Calculated properties

## trigonal H2 P1 S1 U2 in #164
r2SCAN results
reflectance (450 nm): 36 %
reflectance (550 nm): 31 %
reflectance (633 nm): 24 %
reflectance (650 nm): 25 %

## rhombohedral Pd1 Pt1 Sr6 in #148
r2SCAN results
electrons per atom (filled shells, Pd 4d): 9.8
band centre from the Fermi level (filled shells, Pd 4d): -2.89 eV
electrons per atom (filled shells, Pt 5d): 9.6
band centre from the Fermi level (filled shells, Pt 5d): -3.01 eV

## Pnma Sr2Si(100) on Pnma GdAlO3(110)
r2SCAN+rVV10 results
work of separation: 1.62 J/m²
shortest distance across: 2.33 Å
interface dipole: -1.19 eV

## orthorhombic Al2 Sb6 Sr5 in #62, substitutional Se impurity at the Sb site, 8d site (0.17, 0.56, 0.17), growth conditions most favorable to the defect
r2SCAN+rVV10 with HSE06 band edges results
remark: further charges may be stable
formation energy with Fermi level at valence band top (charge +1): 0.51 eV
formation energy with Fermi level at valence band top (charge -1): 2.89 eV

## monoclinic As3 Be2 P1 Si2 in #5
r2SCAN+rVV10 results
net moment: 0.00 μB per atom

## monoclinic C4H3BrClN3 in #14
r2SCAN+rVV10 results
volume: 12.9 Å³ per atom
lab value: volume 13.74 Å³/atom (293 K, diffraction)

## monoclinic Ir3 Se2 Te4 in #12
r2SCAN results
energy of formation: -0.33 eV per atom

## monoclinic Ag1 Cd1 Ga1 Te3 in #8
a search for surface states (r2SCAN+rVV10) results
remark: a narrow gap among heavy atoms, without spin-orbit coupling
computed reach of empty surface states into the gap: 0.00 eV
computed reach of filled surface states into the gap: 0.00 eV
computed part of the gap that surface states fill: 0.00 eV

## monoclinic Se5 Sn6(131) surface in #12
r2SCAN+rVV10 results
work function: 3.99 eV

## Ba3In2O6 in I4/mmm
r2SCAN+SOC results
undoped conductivity over relaxation time (a, 900 K): 0.0024 ×10¹⁸ per Ω m s
undoped conductivity over relaxation time (c, 900 K): 0.00036 ×10¹⁸ per Ω m s

## rhombohedral Co1 Cu1 O3 in #148, at a temperature of 600 K
r2SCAN+U results
lattice thermal conductivity within one 100 nm grain (a): 9.4 W/(m K)
lattice thermal conductivity within one 100 nm grain (b): 9.4 W/(m K)
lattice thermal conductivity within one 100 nm grain (c): 9.8 W/(m K)

## Na4MnGe2Se6 in C2
r2SCAN results
energy of formation: -0.96 eV per atom

## tetragonal F4 Pb1 Pd1 in #140
r2SCAN+SOC results
remark: The undoped crystal's own electrons and holes change the coefficient by 10 μV/K or more up to 10¹⁹ per cm³ at 900 K, and the second set's often at heavier doping and lower temperature too. Those values, of which some even have their sign reversed, hang on the gap, and on giving electrons and holes the same relaxation time. r2SCAN usually makes a gap too narrow. HSE06 gives these bands a gap of 2.87 eV; The holes are so heavy that they may hop rather than move in bands, which the calculation assumes
undoped conductivity over relaxation time (900 K): 0.0056 ×10¹⁸ per Ω m s

## AlSe in P63mc, at 600 K
r2SCAN+rVV10 results
median free path (heat carriers): 45 nm
median speed (heat carriers): 2.5 km/s
median lifetime (heat carriers): 17 ps

## rhombohedral Ca1 La2 P1 in #166
r2SCAN+rVV10 results
electrons per atom (filled shells, La 5d): 2.3
band centre from the Fermi level (filled shells, La 5d): -1.64 eV
electrons per atom (filled shells, La 4f): 0.1
band centre from the Fermi level (filled shells, La 4f): -1.78 eV
electrons per atom (filled shells, P 3p): 3.6
band centre from the Fermi level (filled shells, P 3p): -2.65 eV

## SnZn2SeS2 in C2/m, on the lattice of SnNi2SeS2
HSE06 results
computed band gap: 0.00 eV

## rhombohedral Co3 Hf2 Mn1 in #166, substitutional Ru impurity at the Co site, 1 out of 12
PBEsol results
substitution energy: 0.00 eV

## tetragonal Pd8 Sn2 Te1 in #139
r2SCAN results
electrons per atom (filled shells, Pd 4d): 9.4
band centre from the Fermi level (filled shells, Pd 4d): -3.03 eV
electrons per atom (filled shells, Sn 5s): 1.4
band centre from the Fermi level (filled shells, Sn 5s): -8.11 eV
electrons per atom (filled shells, Sn 5p): 2.5
band centre from the Fermi level (filled shells, Sn 5p): -4.13 eV

## largely disordered Tl/HfO2 gate stack, interfacial oxygen 7 nm⁻²
r2SCAN results
remark: a learned potential made the glass
work function of the parted electrode: 4.619 eV

## Ga0.61Si0.24In0.08Zn0.07Ox glass
r2SCAN+rVV10 results
remark: a learned potential made the glass
electronic dielectric constant: 3.17
static dielectric constant: 9.00

## monoclinic Hf1 S2 Se2 V1 in #8, 2D sheet, thickness 1 layer
rVV10 results
cleavage energy: 0.41 J/m²

## Co3PdSb12 in R-3
r2SCAN results
sizes of spin moments (with spin-orbit coupling, Co): 0.31 μB
net spin moment (with spin-orbit coupling): 0.81 μB per formula unit

## monoclinic Cu1 O6 Te1 Ti1 in #15
r2SCAN results
net moment: 0.00 μB per atom

## tetragonal Ga1 Ge1 Zr4 in #124
r2SCAN results
elastic constant (C11): 198 GPa
elastic constant (C12): 69.9 GPa
elastic constant (C13): 78.4 GPa
elastic constant (C33): 221 GPa
elastic constant (C44): 98.9 GPa
elastic constant (C66): 71.4 GPa

## C15H13ClN2O2S in P-1
r2SCAN+rVV10 with HSE06 band edges results
n type limit below conduction band: 1.56 eV

## monoclinic Be1 N4 Si2 Zn1(010) surface in #7
r2SCAN results
surface ionization energy: 5.81 eV

## monoclinic Mg1 O3 Zn2 in #9
r2SCAN results
remark: signs depend on the cell's orientation
piezoelectric stress coefficient (e31): 0.47 C/m²
piezoelectric stress coefficient (e32): 0.47 C/m²
piezoelectric stress coefficient (e33): -0.91 C/m²
piezoelectric stress coefficient (e35): 0.01 C/m²

## F-43m GaAs (110) on P42/mnm SnO2 (100)
r2SCAN+rVV10 with HSE06 band edges results
valence offset (film less substrate): 3.20 eV
conduction offset (film less substrate): 1.65 eV

## orthorhombic La4 Pd1 Sn8 in #25
r2SCAN results
volume: 28.7 Å³ per atom

## Cu3Au3Zn8 in P-1
r2SCAN results
plasma frequency: 6.16 eV
rms Fermi velocity: 9.09 ×10⁵ m/s
resistivity times mean free path: 12.5 ×10⁻¹⁶ Ω m²
lowest plasma frequency: 5.40 eV
highest plasma frequency: 6.97 eV
resistivity times mean free path along best axis: 10.1 ×10⁻¹⁶ Ω m²

## TiIrCo4 in F-43m
PBEsol results
energy of formation: -0.23 eV per atom

## monoclinic Co1 Ir1 Sb2 Zr2 in #6
r2SCAN results
distance to the next valence band: 0.00 eV